r2SCAN+rVV10 gives B5AsN4 [P21] a volume of 10 A^3/atom.
r2SCAN predicts that ThNBr [P4/nmm] has a volume of 22 A^3/atom.
r2SCAN+U gives LiGaCrO4 [C2/c] a volume of 10 A^3/atom.
r2SCAN predicts that VNi8B2 [C2/m] has a volume of 10 A^3/atom.
r2SCAN gives Mn2Ir [Cmcm] a volume of 14 A^3/atom.
r2SCAN gives La4AuAl12 [Im-3m] a volume of 21 A^3/atom.
r2SCAN predicts that epsilon-iron (spin polarization neglected) has a volume of 10 A^3/atom. As measured, Fe (Im-3m) has a volume of 11.78 Å³/atom (298 K, diffraction).
r2SCANh gives Na2CdGe2S6 [Cc] a volume of 24 A^3/atom. Experimentally, it has a volume of 23.93 Å³/atom (293 K, diffraction).